Simulation summary

| Compound | Symmetry | Case | Functional | Remark | Result | measured |
|---|---|---|---|---|---|---|
| C₂₀H₂₂CuN₄O₈ | #2 | - | hybrid DFT (HSE06) | - | computed min. direct gap 3.31 eV | - |
| Au₂BaSiSe₄ | #23 | - | hybrid DFT (HSE06) | - | computed min. direct gap 1.93 eV; computed band gap including spin-orbit coupling 1.60 eV; density 6.45 g/cm³; formation energy with respect to competing phases -8 meV per atom | - |
| Cu₆B₁₂O₂₅ | #1 | - | r2SCAN+U | - | computed min. direct gap 1.88 eV | - |
| LiAsF6·H2O | Imma | - | hybrid DFT (HSE06) | - | computed min. direct gap 7.10 eV; computed band gap including spin-orbit coupling 7.10 eV | - |
| NbPaO₅ | #62 | - | hybrid DFT (HSE06) | - | computed min. direct gap 3.94 eV | - |
| HgAs | #166 | - | hybrid DFT (HSE06) | - | computed min. direct gap 0.91 eV; computed band gap including spin-orbit coupling 0.16 eV; computed smallest same-k valence-to-conduction gap with SOC 0.85 eV | - |
| hafnium triselenide | #11 | - | hybrid DFT (HSE06) | - | computed min. direct gap 1.29 eV | - |
| TiIn₂ZnO₆ | #146 | - | hybrid DFT (HSE06) | - | computed min. direct gap 4.28 eV | - |
| Chevrel-phase Mo₆BaS₈ | - | - | hybrid DFT (HSE06) | - | computed min. direct gap 0.38 eV | - |
| TaBiSr₂O₆ | #99 | - | DFT (r2SCAN) | - | computed min. direct gap 2.80 eV; computed band gap including spin-orbit coupling 1.69 eV | - |
| PdNdCl | #164 | - | hybrid DFT (HSE06) | 4f levels left out | computed min. direct gap 1.19 eV | - |
| Sn₂Ca₅Te₂ | #64 | - | hybrid DFT (HSE06) | - | computed min. direct gap 1.33 eV; computed band gap including spin-orbit coupling 1.25 eV; computed smallest same-k valence-to-conduction gap with SOC 1.31 eV | - |
| YGeSbTe₄ | #11 | - | hybrid DFT (HSE06) | - | computed min. direct gap 0.99 eV | - |
| carbon dioxide phase III | - | - | hybrid DFT (HSE06) | - | computed min. direct gap 8.75 eV | - |
| C₂H₄O₂ | #33 | - | hybrid DFT (HSE06) | - | computed min. direct gap 7.08 eV; computed band gap including spin-orbit coupling 7.08 eV | - |
| Ca₈N₄Se | #216 | - | hybrid DFT (HSE06) | - | computed min. direct gap 1.29 eV; computed band gap including spin-orbit coupling 1.29 eV | - |
| SrSn₄P₆O₂₄ | #148 | - | hybrid DFT (HSE06) | - | computed min. direct gap 5.81 eV; computed band gap including spin-orbit coupling 5.81 eV; computed smallest same-k valence-to-conduction gap with SOC 5.81 eV | - |
| PtTl₂Br₄Cl₂ | #12 | - | hybrid DFT (HSE06) | - | computed min. direct gap 2.16 eV; computed band gap including spin-orbit coupling 1.98 eV; computed smallest same-k valence-to-conduction gap with SOC 2.15 eV | - |
| NbBiBa₂O₆ | #148 | - | HSE06+D3 | - | computed min. direct gap 3.10 eV; density 7.33 g/cm³; formation energy with respect to competing phases 22 meV per atom | NbBiBa2O6 (double perovskite, R-3): smallest direct gap 3.24 eV (film, UV-vis transmission and reflection) |
| MoNbPaO₆ | #163 | - | hybrid DFT (HSE06) | - | computed min. direct gap 1.12 eV | - |
| C₁₈H₁₀Cl₂N₂O₄ | #14 | - | r2SCAN+rVV10 | - | computed min. direct gap 1.23 eV | - |
| Mn₃CoMgO₈ | #166 | - | r2SCAN+U | - | computed min. direct gap 1.76 eV | - |
| zinc blende indium arsenide | - | lattice parameters and atomic positions from r2SCAN+rVV10 | G0W0@r2SCAN | - | computed min. direct gap 0.34 eV | band gap 0.36 eV (cubic, 300 K) |
| LiRb₂SbBr₆ | #225 | - | hybrid DFT (HSE06) | - | computed min. direct gap 3.49 eV; computed band gap including spin-orbit coupling 2.90 eV; computed smallest same-k valence-to-conduction gap with SOC 3.40 eV | - |